Simulation summary

Calculations on LiCu2P in #63 with r²SCAN yield a crystal density of 4.97 g/cm³, an energy relative to the most stable decomposition products of 21 meV per atom, an atomization energy per atom of 3.54 eV per atom and a DOS at E_F of 0.28 per eV per atom.
Calculations on a nanosheet of CrAsBr in #156 (2 monolayers) with rev-vdW-DF2 yield a cleavage energy of 0.40 J m-2.
Calculations on Rb2Ni2(SeO3)3 in #160 with r2SCAN+U yield a maximum local moment m_max of 1.71 μ_B, a spontaneous magnetization of 0.00 T and an energy by which FM order is favored over the best competing order of -6 meV per magnetic atom.
Calculations on B4SbP3 in #215 with LDA yield a volume of 12.7 Å³/atom.
Calculations on BaFeO3 in #160 with r2SCAN+U yield a volume of 13.2 Å³/atom. Measurements on it find a volume of 13.08 Å³/atom (293 K, diffraction).
Calculations on LuAlSe3 in Pnma with r2SCAN+rVV10 yield a magnetic moment of 0.00 Bohr magnetons per atom.
Calculations on Ac4Bi3Po in #221 with anisotropic Eliashberg theory in PBEsol yield a superconducting transition temperature from anisotropic Eliashberg theory of 0.0 K.
With GGA-PBEsol, we obtain for Tl in P63/mmc (at 2 GPa) a min. optical phonon freq. at Γ (imag. as negative) of 34.93 cm⁻¹.
Calculations on La2PI2 in #164 with r²SCAN yield an electron-phonon resistivity at 300 K of 55.1 uOhm cm.
Calculations on HgO in P3221 with PBE+D3(BJ) yield an a of 3.650 Å, a unit-cell parameter c of 8.811 Å and a crystal density of 10.61 g/cm³. Measurements on HgO (P3221) find a = 3.577, c = 8.681 Å (diffraction) and a density of 11.14 g/cm³ (trigonal).
With r2SCAN+rVV10, we obtain for ordered K0.25Na0.75Cl in #221 a heat of formation of -2.13 eV per atom.
Calculations on Nb2TaCN2 in #156 with r²SCAN yield an electron-phonon resistivity at 300 K of 22.6 uOhm cm.
Calculations on CaScPd2 in #123 with r²SCAN yield a width of the spectral range with hyperbolic behavior of 0.00 eV, a CIELAB chroma of 14, a CIELAB L* of 78, a colour coordinate a* of 7, a yellowness (b*) of 13 and a lowest principal plasma energy of 5.54 eV.
With GGA-PBEsol, we obtain for AlB2-type MgB2 in P6/mmm (-1% uniaxial strain along [11-20]) a DOS within ~0.2 eV of E_F of 0.230 states/eV per atom, an average Fermi velocity of 8.523 10⁵ m/s, a Drude plasma energy ħω_p averaged over directions of 7.146 eV, a bulk resistivity × MFP, directional mean of 8.892 10⁻¹⁶ Ω m², an energy relative to the unstrained structure of 1.161 meV per atom and a stress along the uniaxial loading direction (positive for tension) of -4.188 GPa. Measurements on unstrained MgB2 (P6/mmm) find a plasma energy of 6.3 eV (in the basal plane, 295 K, ellipsometry and reflectivity).
Calculations on YSe (yttrium monoselenide) in #225 (cell parameters taken from YS) with GGA-PBE (remark: without LO-TO splitting) yield a highest-frequency Γ mode without LO–TO splitting of 253 cm⁻¹.
Calculations on ZnThN2 in #156 with r²SCAN yield a heat of formation of -1.02 eV per atom.
Calculations on Sr2TiN2I2 in #139 with RPBE yield a computed minimum direct band gap of 0.545 eV.
With r2SCAN+rVV10, we obtain for NaPb2SbTe4 in P2/m a crystal density of 6.91 g/cm³, an energy relative to the most stable decomposition products of 31 meV per atom and an atomization energy per atom of 3.00 eV per atom.
With GGA-PBE, we obtain for a nanosheet of InGaSSe (remark: doubtful) an EA of 4.69 eV.
With r2SCAN+rVV10, we obtain for ZrGeTe3Se in #12 a volume of 29.0 Å³/atom.
Calculations on CsMn2P2 (101) in #139 (11.1 Å thick layer) with LDA yield a DOS within ~0.2 eV of E_F of 0.692 states/eV per atom, a spin polarisation of the electronic states near the Fermi level of -43.94 % and a max. atomic spin moment m_s of 2.816 μ_B.
With r2SCAN+D3(BJ), we obtain for a sheet of Bi2Te2S (two layers, parallel, Te over S) an adhesion energy between the two layers of 0.301 J m-2.
Calculations on Li2CaPbF6 in #225 with HSE06, of the electrons alone, at long wavelengths yield a birefringence of 0.000 and an index of refraction of 1.669.
With GGA-PBE, we obtain for GeS2 (germanium disulphide) in #12 a computed energy gap of 0.72 eV. In experiments on GeS2 (phase not stated), the band gap is 3.4 eV.